Computed values

hcp Cd (space group P63/mmc) by PBE0 -> elastic constant C33 54.1 GPa, elastic constant C44 30.5 GPa, elastic constant C66 45.8 GPa [experimental value: C33 = 50.85 GPa (single crystal, 300 K), C44 = 20 GPa (single crystal), C66 = 36.5 GPa (hexagonal, single crystal)]
NaCl-type lanthanum monosulfide by PBE -> elastic constant C33 192 GPa, elastic constant C44 22.9 GPa, elastic constant C66 22.9 GPa
V2GeC (space group P63/mmc) by r²SCAN -> elastic constant C33 299 GPa, elastic constant C66 84.2 GPa
Ga3IrLa (space group I4mm) by HSE06 -> elastic constant C33 144.1 GPa, elastic constant C44 30.74 GPa, ν (Hill average) 0.353, longitudinal wave speed cL in a polycrystal 3.824 km s⁻¹, speed of sound (shear waves, polycrystal) 1.821 km s⁻¹, θD from elastic constants 224.4 K
Tb3Fe5O12 (space group Ia-3d) by PBE+U -> elastic constant C33 242 GPa, elastic constant C44 68.6 GPa, elastic constant C66 68.6 GPa
PtS8Sn3 (space group P-3m1) by rVV10 -> elastic constant C33 33.86 GPa, elastic constant C44 12.55 GPa, Γ-point frequency of the computational cell's topmost phonon branch 311.6 1/cm, mixing energy relative to SnS2 and PtS2 in the P-3m1 structure -19.88 meV atom⁻¹, ν (Hill average) 0.252
Al2Cu3Sr (space group P6/mmm) by PBEsol -> elastic constant C33 157.3 GPa, elastic constant C44 56.12 GPa, ν (Hill average) 0.331, longitudinal wave speed cL in a polycrystal 4.762 km s⁻¹, speed of sound (shear waves, polycrystal) 2.391 km s⁻¹, θD from elastic constants 312.2 K
ferroelectric sodium nitrite by r2SCAN+D3 -> elastic constant C33 77.5 GPa, elastic constant C44 16.0 GPa, elastic constant C66 9.5 GPa
nickel orthosilicate spinel by LAK -> elastic constant C33 343 GPa, elastic constant C44 106 GPa, elastic constant C66 106 GPa [experimental value: C44 = 106 GPa (spinel, single crystal, 298 K)]
rutile FeF2 (space group P42/mnm) by vdW-DF2 -> elastic constant C33 148 GPa, elastic constant C44 31.3 GPa, elastic constant C66 67.7 GPa [experimental value: C33 = 184 GPa (1.5 K)]
BGaP2 (space group P-4m2) by LDA -> elastic constant C33 239.2 GPa, elastic constant C44 105.2 GPa, ν (Hill average) 0.208, theoretical Vickers hardness (Hv, empirical model) 13.36 GPa, longitudinal wave speed cL in a polycrystal 7.854 km s⁻¹, speed of sound (shear waves, polycrystal) 4.768 km s⁻¹
FeCo3Al2 (space group P4/mmm) by PBEsol -> elastic constant C33 283.6 GPa, elastic constant C44 149.4 GPa, maximum spin magnetic moment on a single atom 2.765 Bohr magnetons, magneto-crystalline anisotropy energy per atom (positive values indicate an easy axis) 0.026 meV atom⁻¹, MCA energy density (+ easy axis, − easy plane) 0.377 MJ/m³, M_orb for the most magnetic atomic species 0.050 Bohr magnetons
α-quartz-type gallium arsenate (space group P3_121) by HSE06+D3 -> elastic constant C33 101 GPa, elastic constant C44 29.9 GPa, elastic constant C66 17.3 GPa [experimental value: C33 = 103.5 GPa (single crystal, Brillouin spectroscopy), C44 = 30.7 GPa (single crystal, Brillouin spectroscopy), C66 = 19.12 GPa (single crystal, Brillouin spectroscopy)]
Ag2PbMnCl6 (space group R-3) by PBEsol -> elastic constant C33 37.03 GPa, elastic constant C44 9.10 GPa, maximum spin magnetic moment on a single atom 4.417 Bohr magnetons, ν (Hill average) 0.381, longitudinal wave speed cL in a polycrystal 3.097 km s⁻¹, speed of sound (shear waves, polycrystal) 1.360 km s⁻¹
Cu2LiSc2 (space group I4/mmm), on the lattice of Sc2PtCu2 by r²SCAN -> elastic constant C33 134.1 GPa, elastic constant C44 38.29 GPa, ν (Hill average) 0.329, longitudinal wave speed cL in a polycrystal 5.288 km s⁻¹, speed of sound (shear waves, polycrystal) 2.668 km s⁻¹, θD from elastic constants 353.4 K
indium arsenide (InAs) by r²SCAN -> elastic constant C33 82.3 GPa, elastic constant C44 38.4 GPa, elastic constant C66 38.4 GPa [experimental value: C44 = 39.59 GPa (zinc blende, 300 K)]
cesium tetrachloromercurate (Cs2HgCl4) (space group Pnma) by r²SCAN -> elastic constant C33 11.1 GPa, elastic constant C44 1.1 GPa, elastic constant C66 2.2 GPa
MoN4TiV2 (space group P-6m2) by r²SCAN -> elastic constant C33 751.0 GPa, elastic constant C44 219.4 GPa, ν (Hill average) 0.237, longitudinal wave speed cL in a polycrystal 9.487 km s⁻¹, speed of sound (shear waves, polycrystal) 5.569 km s⁻¹, θD from elastic constants 875.6 K
Ca4Zn (space group I4/mmm) by HSE06 -> elastic constant C33 31.94 GPa, elastic constant C44 19.19 GPa, ν (Hill average) 0.190, longitudinal wave speed cL in a polycrystal 4.501 km s⁻¹, speed of sound (shear waves, polycrystal) 2.785 km s⁻¹, θD from elastic constants 276.1 K
layered lithium cobalt oxide (space group R-3m) by BEEF-vdW -> elastic constant C33 223 GPa, elastic constant C44 55.1 GPa, elastic constant C66 123 GPa
szomolnokite (FeSO4·H2O) by RPBE -> elastic constant C33 54.6 GPa, elastic constant C44 19.1 GPa, elastic constant C66 28.3 GPa
AuInSc2 (space group P4/mmm) by HSE06 -> elastic constant C33 99.10 GPa, elastic constant C44 59.10 GPa
SnTi3Zn2 (space group P4/mmm) by PBEsol -> elastic constant C33 156.2 GPa, elastic constant C44 77.64 GPa, ν (Hill average) 0.319, longitudinal wave speed cL in a polycrystal 5.200 km s⁻¹, speed of sound (shear waves, polycrystal) 2.680 km s⁻¹, θD from elastic constants 353.5 K
WZr4 (space group I4/m) by PBEsol -> elastic constant C33 196.9 GPa, elastic constant C44 38.96 GPa, ν (Hill average) 0.327, longitudinal wave speed cL in a polycrystal 4.287 km s⁻¹, speed of sound (shear waves, polycrystal) 2.174 km s⁻¹, θD from elastic constants 264.3 K
BaP4Re4Y (space group P4/mmm), at 3 GPa by r²SCAN -> elastic constant C33 155.1 GPa, elastic constant C44 48.45 GPa, ν (Hill average) 0.312, longitudinal wave speed cL in a polycrystal 4.525 km s⁻¹, speed of sound (shear waves, polycrystal) 2.367 km s⁻¹, θD from elastic constants 300.1 K
theta-CuAl2 (space group I4/mcm) by r2SCAN+D4 -> elastic constant C33 214 GPa, elastic constant C44 30.2 GPa, elastic constant C66 49.5 GPa
ordered Ta0.5Nb0.5W3 (space group P4/mmm) by PBEsol -> elastic constant C33 486.3 GPa, elastic constant C44 119.4 GPa, ν (Hill average) 0.307, longitudinal wave speed cL in a polycrystal 5.104 km s⁻¹, speed of sound (shear waves, polycrystal) 2.692 km s⁻¹, θD from elastic constants 355.3 K
AlScZr2 (space group P4/mmm) by HSE06 -> elastic constant C33 133.2 GPa, elastic constant C44 62.39 GPa, ν (Hill average) 0.287, longitudinal wave speed cL in a polycrystal 5.441 km s⁻¹, speed of sound (shear waves, polycrystal) 2.976 km s⁻¹, θD from elastic constants 358.1 K
CCuNb2 MAX phase by PBEsol -> elastic constant C33 265.8 GPa, elastic constant C44 30.74 GPa, ν (Hill average) 0.375, longitudinal wave speed cL in a polycrystal 5.744 km s⁻¹, speed of sound (shear waves, polycrystal) 2.568 km s⁻¹, θD from elastic constants 360.6 K
CSb2Sc4 (space group I4/mmm) by PBEsol -> elastic constant C33 193.6 GPa, elastic constant C44 22.60 GPa, ν (Hill average) 0.280, longitudinal wave speed cL in a polycrystal 5.339 km s⁻¹, speed of sound (shear waves, polycrystal) 2.953 km s⁻¹, θD from elastic constants 359.2 K
Al2S2Se (space group I4_1md) by HSE06 -> elastic constant C33 54.20 GPa, elastic constant C44 22.73 GPa, ν (Hill average) 0.221, longitudinal wave speed cL in a polycrystal 4.742 km s⁻¹, speed of sound (shear waves, polycrystal) 2.838 km s⁻¹, θD from elastic constants 321.2 K
marshite (copper(I) iodide) by rev-vdW-DF2 -> elastic constant C33 53.3 GPa, elastic constant C44 20.6 GPa, elastic constant C66 20.6 GPa [experimental value: C44 = 18.2 GPa (sphalerite)]